Experimental results

formula	volume of the unit cell (measured) [Å³]
ZrSiO4 (I41/amd, Z = 4, diffraction)	262.3